[measured] SiO2 (α-quartz, P3121, 9 atoms per cell, polycrystal, natural mineral in ore, XRD Rietveld refinement): cell volume V = 112.1 Å³
[measured] Ga3Pd5 (Pbam, 16 atoms per cell, diffraction): cell volume V = 229.6 Å³
[measured] NdOF (R-3m, hexagonal axes, 18 atoms per cell, diffraction): cell volume V = 265.2 Å³
[measured] Pd2Al3 (Ni2Al3 type (D5_13), hexagonal, P-3m1, Z = 1, X-ray diffraction): cell volume V = 79.43 Å³
[measured] C6H6O2NSCl (Cc, 68 atoms per cell, 299 K, diffraction): cell volume V = 800.1 Å³
[measured] K2OsO2Cl4 (S1_2, I4/mmm, Z = 2): cell volume V = 429.7 Å³
[measured] AlCuO2 (P63/mmc, Z = 2): cell volume V = 80.31 Å³
[measured] FeSe (NiAs type (B8), P63/mmc, Z = 2): cell volume V = 67.56 Å³
[measured] VGaCo2 (Fm-3m, Z = 4, diffraction): cell volume V = 193.3 Å³
[measured] GdMg (Pm-3m, Z = 1, diffraction): cell volume V = 55.92 Å³
[measured] Ba2MnTeO6 (Fm-3m, Z = 4, 100 K, diffraction): cell volume V = 553.5 Å³
[measured] NaTl (B32 (NaTl type), Fd-3m, Z = 8): cell volume V = 417.3 Å³
[measured] TiB (Pnma, 8 atoms per cell, diffraction): cell volume V = 85.4 Å³
[measured] MgPr (CsCl type, Pm-3m, Z = 1): cell volume V = 59.23 Å³
[measured] PbO2 (rutile, P42/mnm, Z = 2, powder, neutron diffraction): cell volume V = 83.06 Å³
[measured] AgH4C4N3O2 (Pca21, 56 atoms per cell, 294 K, diffraction): cell volume V = 602.8 Å³
[measured] Rb2CrCl4 (K2NiF4 type, I4/mmm, Z = 2, powder, 293 K, neutron diffraction): cell volume V = 416.9 Å³
[measured] LaGa3Cu (I4mm, Z = 2, 293 K, diffraction): cell volume V = 191.7 Å³
[measured] Zn11Ni2 (I-43m, Z = 4, diffraction): cell volume V = 709.9 Å³
[measured] EuZnSbF (P4/nmm, Z = 2, powder): cell volume V = 173 Å³
[measured] MgF2 (P42/mnm, Z = 2, diffraction): cell volume V = 65.28 Å³
[measured] Ba2YbTaO6 (Fm-3m, 40 atoms per cell, diffraction): cell volume V = 590.7 Å³
[measured] CaLi2Pb (Fm-3m, Z = 4, single crystal, X-ray diffraction): cell volume V = 340.6 Å³
[measured] BiIO (P4/nmm, Z = 2, powder, 295 K, X-ray diffraction): cell volume V = 146.6 Å³